Rb4AlGa3Si2Ge2 [Imm2], +2.4% uniaxial strain along [001] / HSE06 / computed band gap 0.6 eV
monoclinic W2PrCsO8 [C2/c] / r2SCAN (remark: 4f levels left out) / computed band gap 4.2 eV
V3S2 [I4/mmm], sheet, 3 layers / HSE06+D3(BJ) / computed band gap 0.0 eV
hexagonal SnAgY [P-6m2] / HSE06 / computed band gap 0.0 eV
monoclinic TiMoSiGe3 [C2], biaxial ε_∥ = -2.25%, (010) plane / HSE06 / computed band gap 0.0 eV
rock-salt MnO [Fm-3m] / HSE06 / computed band gap 2.9 eV; vs experiment: band gap 3.7 eV
orthorhombic PbS [Pnma] / GW (G0W0 from r²SCAN) / computed band gap 1.8 eV; vs experiment: PbS (phase not stated): band gap 0.4 eV (195 K)
monoclinic Eu2Br5 [P2_1/m] / HSE06 / computed band gap 0.0 eV
orthorhombic B4BiAsSb2 [Amm2], biaxial ε_∥ = +1.6%, (001) plane / r2SCAN / computed band gap 0.4 eV
CuIn3Se5 [P1] / r²SCANh / computed band gap 1.2 eV; vs experiment: CuIn3Se5 (phase not stated): band gap 1.21 eV (ordered vacancy compound, depends on preparation)
monoclinic HfRbCsSe3 [C2/c] / HSE06 / computed band gap 2.6 eV
MoNi [P4/nmm] / r2SCAN / computed band gap 0.0 eV
trigonal NaCsSiH6 [P312] / r2SCAN / computed band gap 2.4 eV
Sc2Au2Zn3 [C2/m] / mBEEF / computed band gap 0.0 eV
rhombohedral PbVO2 [R-3m] / HSE06 / computed band gap 0.0 eV
monoclinic Zn2RhLa8 [C2/m] / r2SCAN / computed band gap 0.0 eV
mitrofanovite Pt3Te4 [R-3m], at 2 GPa / TPSS / computed band gap 0.0 eV; vs experiment: Pt3Te4 (trigonal layered mitrofanovite, R-3m) at ambient pressure: band gap 0 eV (metallic, no gap)
LiTa3O8 [C2/c] / GW (G0W0 from r²SCAN) / computed band gap 5.3 eV
Sn3Te2S [C2/c] / HSE06 / computed band gap 0.0 eV
tetragonal MoTi2Zn [P4/mmm] / PBEsol / computed band gap 0.0 eV
tetragonal SnCd2SiAs4 [I-4] / HSE06 / computed band gap 0.9 eV
tetragonal HgAs2 [P4_12_12] / HSE06 / computed band gap 0.7 eV
cubic BiK3S4 [I-43m] / r²SCAN+rVV10 / computed band gap 1.4 eV
orthorhombic FeMnNb [Imma] / LDA / computed band gap 0.0 eV